DFT results

PBE gives Fe2P-type TiO2 a volume per atom of 8.5 A^3/atom. Measurements on TiO2 (P42/mnm) find a volume of 10.41 Å³/atom (diffraction).
MS2 gives InBN2 (P-4m2) a volume per atom of 9.9 A^3/atom.
PBE gives neutral copper on the iodine site (Cu_I) in γ-CuI (F-43m, No. 216) (copper-rich, 32 atoms/cell) an energy of formation of 2.74 eV.
r2SCAN predicts that tetragonal cadmium tin phosphide CdSn2P2 (I4_1/amd, No. 141) has a net spin moment of 0.00 Bohr magnetons per atom.
HSE06+D3 gives brucite (MgO2H2) a computed minimum direct energy gap of 6.56 eV, a ρ of 2.51 g/cm³ and an energy above the lowest-energy combination of other phases of -5 meV/atom. As measured, it has a density of 2.4 g/cm³ (293 K).
HSE06@PBE gives a 2D form of tungsten selenide WSe2 (bilayer, 0° twist, Se atop Se) a computed min. direct gap of 2.309 eV.
r2SCAN predicts that monoclinic Si4As2S11 (C2, No. 5) has a volume per atom of 41.1 A^3/atom.
r²SCAN+rVV10 predicts that trigonal calcium yttrium telluride Ca2Y2Te5 (P-3m1, No. 164) has a net spin moment of 0.00 Bohr magnetons per atom.